crystal  symmetry  system  measured  method  remark  result
VCo8  I4/mmm  -  -  DFT-r2SCAN  metallic, and in good metals electrons carry most of the heat  bulk over shear modulus 1.80; longitudinal sound speed 6.27 km/s; transverse sound speed 3.54 km/s; mean sound speed 3.94 km/s; Debye temperature 527 K; minimum lattice thermal conductivity 1.5 W/(m K)
NaHgSe  C2/m  -  -  DFT-r2SCAN  -  mean electronic relative permittivity 5.782; long-wavelength refractive index (mean over directions) 2.405
Fe(110) on V2O5(001) (shcherbinaite structure)  -  -  -  r2SCAN+rVV10  -  spacing 1.25 Å
Mg2MnHfO6  R3  -  -  r2SCAN+U  -  elastic constant (C11) 340 GPa; elastic constant (C12) 128 GPa; elastic constant (C13) 121 GPa; elastic constant (C33) 309 GPa; elastic constant (C44) 120 GPa; elastic constant (C14) -1.9 GPa
SrCaAu2Al2  P-3m1  -  -  DFT (LDA)  doubtful: it includes the strain energy of another functional's geometry  formation energy -0.64 eV/atom
Cd4SSe3  Pmm2  As substituting for S, 1 in 4  -  AM05  doubtful: it includes the strain energy of another functional's geometry  substitution energy 2.02 eV
BaSr2Fe4Ru2Ge6  I4/mmm  double counting: fixed, bands: r2scan, kelvin: 600  -  r2SCAN+DMFT at 600 K with a fixed double counting  -  magnetic ions' share of the states at the poorer edge of the gap by DMFT, taken as 0 if there is no gap or a wide band sets it 0.00 %
Zn3P2S8  P-4n2  conduction-band electrons  -  r2SCAN + SOC  -  Seebeck coefficient at 900 K (doping 1e+18 per cm³) -667 μV/K; Seebeck coefficient at 900 K (doping 1e+19 per cm³) -469 μV/K; Seebeck coefficient at 900 K (doping 1e+20 per cm³) -274 μV/K; Seebeck coefficient at 900 K (doping 1e+21 per cm³) -107 μV/K
Hg3Zn3Se4Te2  Cm  at 0.5 GPa  -  r2SCAN+D3(BJ)  -  volume 27.2 Å³/atom
V4GaGe  P4/mmm  biaxially strained by +2% in the (001) plane  -  SevenNet-l3i5 (machine-learned potential)  without LO-TO splitting  highest zone-center phonon 302 cm-1
DyAl2Si2  P-3m1  -  -  DFT-r2SCAN  -  bulk modulus 85 GPa
PbMgSeTe  P4mm  -  -  DFT-PBEsol  -  computed band gap 0.00 eV
Sr3Ag2  P4/mbm  -  -  DFT-r2SCAN  -  reflectance (450 nm) 61 %; reflectance (550 nm) 62 %; reflectance (633 nm) 65 %; reflectance (650 nm) 68 %
amorphous Si42Ge27Se26Te5  -  -  -  r2SCAN+rVV10  a learned potential made the glass; this method failed its lab check; its conductivities tend to be low  Allen-Feldman thermal conductivity at 300 K 0.247 W/(m K); thermal diffusivity at 300 K 0.166 mm²/s
InAlSb2  I-42d  (1 1 0)-oriented surface, Sb-terminated, with InAl beneath, from the bulk band edges  -  DFT-HSE06  -  surface ionization energy 5.03 eV
TiMo2Pt  P4_2/mmc  -  -  DFT-PBEsol  without LO-TO splitting  highest zone-center phonon 344 cm-1
ZrAg9  C2/m  -  -  DFT-r2SCAN  -  resistivity times mean free path along worst axis 20.8 ×10⁻¹⁶ Ω m²
BaHfGe2O7  C2  -  -  DFT-HSE06  -  electronic permittivity 3.31; refractive index 1.82; birefringence 0.053; reflectance below the gap 0.085; electronic polarisability 16.4 Å³ per formula unit
Sr2SnSe3  Immm  holes  -  HSE06 + SOC  -  highest power factor over relaxation time (300 K) 43 ×10¹⁰ W/(m K² s); highest power factor over relaxation time (600 K) 74 ×10¹⁰ W/(m K² s); highest power factor over relaxation time (900 K) 87 ×10¹⁰ W/(m K² s)
delafossite PdCoO2  R-3m  +0.5% uniaxial strain along [0001]  unstrained PdCoO2 (R-3m): resistivity = 1070 μΩ cm (single crystal, along c, 300 K); unstrained PdCoO2 (delafossite, R-3m): resistivity = 2.6 μΩ cm (in the basal plane, 300 K, transport)  DFT-r2SCAN  -  lowest optical phonon at the zone centre (negative if imaginary) 161.3 cm⁻¹; resistivity from phonons at 300 K (in the basal plane) 3.259 μΩ cm; resistivity from phonons at 300 K (along c) 934.7 μΩ cm; electron-phonon coupling constant λ 0.060; electrons' mean free path at 300 K 48.78 nm
La9YSn2  P4/mmm  -  -  DFT-r2SCAN  -  magnetic moment 0.00 μB/atom
SrPdF6  Fm-3m  -  -  DFT-HSE06  -  computed band gap 4.55 eV
NiSO4  Cmcm  (1 1 2)-oriented surface, O-terminated, with O and O beneath, from the bulk band edges  -  DFT-HSE06  -  surface electron affinity 4.10 eV
Fe3CoB3  Cmcm  -  -  DFT-r2SCAN  -  formation energy -0.23 eV/atom